DFT results

We ran PBEsol on the W-Re compound WRe in Pm-3m and found that its νH is 0.320, its polycrystalline P-wave velocity is 5.223 km s⁻¹, its S-wave velocity of the polycrystalline material is 2.688 km s⁻¹ and its θD^el is 362.1 K. Experimentally, W0.50Re0.50 (alloy, D8b (sigma), P42/mnm) has a Debye temperature of 327 K (calorimetric, low-temperature limit).

When rocksalt ScN is calculated with r²SCAN, the νH is 0.187, the polycrystalline P-wave velocity is 10.12 km s⁻¹, the S-wave velocity of the polycrystalline material is 6.281 km s⁻¹ and the θD^el is 914.2 K. Measurements on it find a Debye temperature of 721 K.

We ran PBE on rocksalt LaSb and found that its νH is 0.264, its polycrystalline P-wave velocity is 3.845 km s⁻¹, its S-wave velocity of the polycrystalline material is 2.178 km s⁻¹ and its θD^el is 220.3 K. In experiments on it, the Debye temperature is 190 K (NaCl type, single crystal).

When NaCl-type KI is calculated with PBE, the νH is 0.274, the polycrystalline P-wave velocity is 2.476 km s⁻¹, the S-wave velocity of the polycrystalline material is 1.382 km s⁻¹ and the θD^el is 127.4 K. When it is measured, the Poisson's ratio is 0.29 (isotropic average of measured elastic constants), the longitudinal speed of sound is 2.536 km/s (rock salt, single crystal, 295 K, Hill average of single-crystal constants, ultrasonic pulse), the transverse speed of sound is 1.375 km/s (rock salt, single crystal, 300 K, Hill average of single-crystal constants, ultrasonic pulse) and the Debye temperature is 132 K (limit as T approaches 0 K).